wurtzite silicon carbide, initial structure: wurtzite by DFT (LDA) → atomic volume 10.1 Å³/atom; vs experimental value: volume = 10.34 Å³/atom (diffraction)
BiC2O6Sb [#160] by r2SCAN+rVV10 → atomic volume 13.0 Å³/atom
C7H8S [P21] by r2SCAN+rVV10 → atomic volume 10.2 Å³/atom
PSe2TeY4 [#10] by TPSS → atomic volume 25.0 Å³/atom
Sc2AuCuGe2 [P3m1] by vdW-DF3-opt2 → atomic volume 17.3 Å³/atom
ordered Rb1.5K0.5PdAs [#6] by r2SCAN+rVV10 → atomic volume 29.3 Å³/atom
ordered FrLiZn0.5Hg0.5Se2 [#21] by DFT (r2SCAN) → atomic volume 28.1 Å³/atom
ordered Ta0.5Nb0.5PtSe3Te [#156] by r2SCAN+rVV10 → atomic volume 23.5 Å³/atom
orthorhombic barium iodide [#62] by hybrid DFT (HSE06) → atomic volume 43.5 Å³/atom; vs experimental value: volume = 42.18 Å³/atom (diffraction)
MnNi12Sb3 [#123] by DFT (r2SCAN) → atomic volume 12.2 Å³/atom
C20H14N2O2 [P-1] by r2SCAN+rVV10 → atomic volume 9.2 Å³/atom; vs experimental value: volume = 9.74 Å³/atom (293 K, diffraction)
CdCuMgSe4Zn [#82], pressure: 2 GPa by PET-OMAD-S (machine-learned potential) → atomic volume 23.1 Å³/atom